First-principles data

Compound  Space group  Case  Method  Remark  Result  observed
calcium-intercalated graphite (CaC₆)  -  -  DFT (PBEsol)  -  ω_ln 29.4 meV; intrinsic London penetration depth 44 nm; coherence length ξ of the defect-free superconductor 59 nm; spread of SC gap Δ(k) over the FS 64 %; electron–phonon coupling constant times mean square phonon energy 4109 meV²; clean-limit depairing current density 87 MA/cm²  -
ScNbSnB₂  P3m1  -  r2SCAN meta-GGA  -  net spin moment 0.0 μ_B/atom  -
FrFeSn2O6  P-1  -  r²SCAN+U  -  formation energy with respect to competing phases 40 meV/atom  -
LiAuF₄  C2/m  -  r2SCAN meta-GGA  -  cell volume per atom 13 A^3/atom  LiAuF4 (C2/c): volume = 12.22 Å³/atom (diffraction)
HfSeS  P3m1  carriers: holes  a thermal average over PBEsol's bands (fitted to HSE06's, with spin-orbit coupling)  -  conductivity effective mass of holes from the HSE06 band structure 0.340 m_0  -
rocksalt LaAs  Fm-3m  -  DFT (PBEsol)  -  thermal pressure coefficient at 300 K (PBEsol) 2.01 MPa/K  -
cubic BaZrO₃  -  -  r2SCAN meta-GGA  -  effective mass of electrons 0.52 m_0  -
CaMg₂As₂  P-3m1  constrained to the CaMg₂Sb₂ lattice  GW (G₀W₀@PBE)  -  computed energy band gap 1.3 eV  -
ZrCl₃  P-1  -  r²SCAN+D4  -  computed min. direct gap 0.46 eV  -
ScCuS2  P3m1  -  GW (G₀W₀@PBE)  -  computed minimum vertical band gap 2.570 eV  smallest direct gap = 2.3 eV (optical absorption)
VTaCP  P-6m2  -  DFT (PBEsol)  -  cell volume per atom 15 A^3/atom  -
Sr₂ZrCl₈  P2₁/c  -  r²SCAN+rVV10  -  E_f -2.5 eV per atom  -
MnVO3(SO4)  P21  -  r²SCAN+U+rVV10  -  computed energy band gap 1.4 eV  -
B2 MgY  -  +1.6% strain applied along the [110] axis  r2SCAN meta-GGA  -  bulk resistivity at room temperature 32 uOhm cm  -
Na₃Al(PO₄)₂  R3  -  DFT (PBEsol)  -  net spin moment 0.0 μ_B/atom  -
Dy2O2Te  I4/mmm  -  r2SCAN meta-GGA  4f levels left out  computed min. direct gap 2.70 eV  -
AlB2P3  Cmc21  at 16 GPa  DFT-LDA  -  density of electronic states g(E) within roughly 0.4 eV on either side of the Fermi level 0.064 states/eV per atom  -
AlB2-type YB₂  -  -  r2SCAN meta-GGA  -  lowest ω_opt(Γ) (< 0 if imaginary) 351.3 1/cm; phonon-limited basal-plane resistivity at 300 K 14.19 uOhm cm; phonon resistivity ρ_ph parallel to c at T = 300 K 15.67 uOhm cm; λ_ep 0.414; 300 K electron mean free path 9.720 nm  resistivity = 39 μΩ cm (single crystal, in the basal plane, 293 K), resistivity = 39 μΩ cm (300 K)
Na₅LiS₃  Imm2  -  HSE06@PBE  -  computed energy band gap 3.6 eV  -
Sc₃SbTe₃  P2₁/m  -  r2SCAN meta-GGA  -  cell volume per atom 29 A^3/atom  -
TiTaCo₆  P-6m2  -  SevenNet-l3i5 (machine-learned potential)  -  E_f -0.3 eV per atom  -
Si: silicon with 1 Ge and 1 P added, and 3 Si removed, in charge state −2, structure 45a73f  -  -  Ours   (PBEsol)  -  ΔE vs. initial structure 0.43 eV  -
Pb₂MnWO₆  Fm-3m  -  PBEsol+DMFT at 600 K  -  proportion of states on the magnetic ions at the poorer edge of the DMFT band gap, defined as 0 if the gap is absent or set by a broad band 0.0 %; DMFT average long-lived local moment per Mn atom 4.8 μB  -
MnVO₄(100) surface  Cmmm  film thickness 9.4 Å  DFT (PBEsol)  -  computed energy band gap 0.0 eV  -
La₄SbSe₃  Pm-3m  -  DFT (PBE)  -  mass density 6.27 g cm⁻³; formation energy with respect to competing phases 14 meV/atom; cohesion energy 5.24 eV per atom; density of states at the Fermi energy 0.56 per eV per atom  -
NaMgSb  Pnma  -  r²SCAN+rVV10  -  E_f -0.6 eV per atom  -
Ba₄Ta₃O₈N₂  I4/mmm  -  r2SCAN meta-GGA  -  mass density 8.11 g cm⁻³; cohesion energy 6.60 eV per atom; density of states at the Fermi energy 0.11 per eV per atom  -
Co₃TeSe₂  Pmmn  -  r2SCAN meta-GGA  -  mass density 5.76 g cm⁻³; formation energy with respect to competing phases 93 meV/atom; cohesion energy 3.74 eV per atom; density of states at the Fermi energy 0.24 per eV per atom  -
ThP  Fm-3m  -  r2SCAN meta-GGA  -  E_f -1.7 eV per atom  formation enthalpy = -361.3 kJ/mol (298 K, relative to white phosphorus)
CsCl-type LuMg  -  -  isotropic Eliashberg theory in PBEsol  -  superconducting transition temperature from isotropic Eliashberg theory 0.1 K  -
MgMn(BO₃)₂  R-3  -  r²SCAN+U  -  cell volume per atom 9 A^3/atom  -
SrPbCu2O4  I4mm  -  r2SCAN meta-GGA  -  largest site-resolved magnetic moment 0.45 μB; μ_0M 0.00 T; energy of the lowest non-ferromagnetic order relative to the ferromagnetic state -35 meV per magnetic atom  -